HSE06 run on Cs2GaNpBr6 [C2/m] finished: calculated direct gap Eg^dir = 3.38 eV
MACE-MPA-0+D3(BJ) (machine-learned potential) run on cadmium pyroborate [P1̄], mercury-for-boron substitution (site 1 of 2), 1 in 8 finished: substitutional energy = 7.04 eV
r2SCAN run on Ba3LaRh2O9 [P-3m1] finished: shear modulus G = 58.7 GPa, elastic modulus (E) = 154 GPa, Poisson's ratio = 0.31, ρ = 6.80 g cm⁻³, hydrostatic bulk modulus = 133 GPa, Ranganathan–Ostoja-Starzewski anisotropy index = 0.13
r2SCAN+rVV10 shifted to the HSE06 gap run on C₆H₈F₅NS [P1̄] finished: direct absorption edge (α = 1 μm⁻¹) = 5.33 eV, calculated offset of the absorption onset above the band gap = 0.31 eV, direct absorption edge (α = 10 μm⁻¹) = 5.71 eV, α_direct at λ = 589 nm = 0.00 per μm, ideal PCE at 0.5 μm absorber thickness (direct transitions only) = 0.0 %
r2SCAN run on Am5Ta2O12 [C2/m] finished: DOS at the Fermi level (SOC included) = 0.55 per eV per atom
r2SCAN run on YMg2In3 [P4/mmm] finished: shear modulus G = 34 GPa, elastic modulus (E) = 84 GPa
r2SCAN run on ordered Hf₀.₇₅Zr₀.₂₅Pd₂ [Immm] finished: average distance d_avg from Zr to the 10 nearest atoms = 2.831 Å
r2SCAN run on Fe2P-type Pt₂Ge finished: magnetic moment per atom = 0.00 Bohr magnetons per atom
r2SCAN+U+rVV10 run on CoMnO4 [Pmc21], at 300 K finished: frequency at which the normalised accumulated lattice thermal conductivity for 100 nm crystallites reaches 50% = 183 1/cm, frequency at which the normalised accumulated lattice thermal conductivity for 100 nm crystallites reaches 90% = 333 1/cm
r2SCAN run on Y2O2Te [I4/mmm] finished: electron Fröhlich parameter αe = 3.69, e⁻ polaron binding energy = 139 meV, polaronic electron mass = 4.8 m_e, hole Fröhlich coupling constant = 2.08, binding energy of the hole polaron = 75 meV, polaronic hole mass = 0.90 m_e
HSE12s run on MgBi₂F₁₂ [P1̄], freestanding sheet, 1 layer finished: CBM depth below vacuum = 7.33 eV
revPBE+D3 run on spinel CdCr2Se4 [Fd-3m] (remark: D3 may have made this false) finished: spin moment of chromium = 2.81 μ_B
r2SCAN run on SrRhIrGe2 [P4/nmm] finished: elastic tensor component C11 = 171 GPa, elastic tensor component C12 = 111 GPa, elastic tensor component C13 = 107 GPa, elastic tensor component C33 = 166 GPa, elastic tensor component C44 = 50.2 GPa, elastic tensor component C66 = 48.1 GPa
r2SCAN+rVV10 run on CuTeCl₆ [C2] finished: convex hull distance ΔE_hull = 67 meV per atom, cohesive energy = 2.55 eV per atom, ρ = 3.10 g cm⁻³, formation energy with SOC = -0.730 eV per atom
r2SCAN+rVV10 run on Tl₂ZnSnS₄ [I4̄2m] finished: avg. Bader vol. (Tl) = 26.1 Å3, avg. Bader vol. (Zn) = 13.3 Å3, avg. Bader vol. (Sn) = 17.5 Å3, avg. Bader vol. (S) = 27.8 Å3
PBEsol+DMFT at 600 K with a fixed double counting, paramagnetic run on ScMn6GaGe5 [P-6m2] finished: charge gap of the paramagnetic DMFT solution = 0.0 eV, maximum DMFT instantaneous local moment √⟨m_z²⟩ = 2.65 μ_B, maximum persistent local magnetic moment along one axis in the paramagnetic state (DMFT) = 1.95 μ_B
HSE06 run on Ti₂F₁₃ [P1̄] finished: calculated direct gap Eg^dir = 0.32 eV
HSE06 run on paraelectric potassium selenate finished: electronic dielectric constant = 2.35, refractive index = 1.53, double refraction = 0.015, reflectance in the transparent region below the gap = 0.044, electronic part of the polarisability (αel) = 8.78 Å³ per formula unit; vs lab value: refractive index 1.539 (at 589 nm, middle principal value)
GW (G₀W₀@r2SCAN) run on MgHg2Zn3Te6 [P3m1] finished: calculated band gap = 1.20 eV
r2SCAN run on Sc8MgC5 [C2/m] finished: Vzz at the Mg nucleus = 1.02 ×10²¹ V/m², ηQ(Mg) = 0.88, absolute value of the nuclear quadrupole coupling constant of magnesium = 4.89 MHz, highest zero-field quadrupole resonance frequency of the Mg nuclei = 1.32 MHz
PBEsol run on CsLaSSe [R3m] finished: low-frequency dielectric constant = 13.1
r2SCAN+rVV10 run on Ba₂Nb₅O₉(001)/CuPN₂(101) interface finished: shortest interfacial contact distance = 1.99 Å, interface dipole = -2.70 eV
r2SCAN run on HfTi₅In₆ [Immm] finished: maximum spin moment within an atomic sphere = 1.01 μ_B
r2SCAN run on Y₈SiSe₄S₃(011̄2) surface [R3̄m], top layer 2 Y, then Se₂S₂ finished: E_vac − EF = 2.25 eV
isotropic Eliashberg theory in PBEsol run on Th3P4-type La₃S₄ finished: isotropic Eliashberg Tc = 13.1 K; vs lab value: superconducting temperature 8.25 K (γ, Th3P4 type, stoichiometric composition)
r2SCAN run on half-Heusler TiPdSn [F-43m] finished: lattice thermal conductivity κa at 300 K from r2SCAN BTE calculations = 14.55 W/m·K, b-axis lattice thermal conductivity at 300 K from the Boltzmann transport equation with r2SCAN = 14.55 W/m·K, c-axis κ_lat at 300 K from first-principles Boltzmann transport (r²SCAN) = 14.55 W/m·K, κ-weighted median phonon MFP (r2SCAN, BTE, 300 K) = 95.0 nm, direction-averaged phonon thermal conductivity of the isotopically pure crystal at 300 K from the Boltzmann transport equation with r2SCAN = 15.19 W/m·K, four-phonon scattering rate of heat-carrying phonons normalized to their total rate at 300 K (Boltzmann equation, r2SCAN functional) = 4.7 %
PBEsol run on CuVAl [I4mm] finished: E_form = -0.14 eV per atom
PBEsol run on lanthanum orthoantimonate [I4₁/a] finished: electron effective mass = 0.45 m_e
r2SCAN+rVV10 with HSE06 band edges run on NaBr·2H₂O [P2₁/c], hydrogen interstitial, in the growth that favours it most finished: formation energy (EF = Eg/2) = 1.80 eV
r2SCAN run on Ni₇PdSi₈ [P1̄], at 600 K finished: frequency at which the normalised accumulated lattice thermal conductivity for 100 nm crystallites reaches 50% = 73 1/cm, frequency at which the normalised accumulated lattice thermal conductivity for 100 nm crystallites reaches 90% = 135 1/cm
r2SCAN run on Rb₃GdSc₂O₆ [C2/m] finished: shear modulus G = 57 GPa, elastic modulus (E) = 143 GPa
HSE06 run on Zr₃₃.₃₃O₆₆.₆₇ glass, sulfur-for-zirconium substitution (remark: this method missed its lab check; a learned potential made the glass; only 3 of 6 sites gave a value) finished: site-to-site standard deviation of the vertical transition level (0 → +1) relative to the valence band maximum = 0.11 eV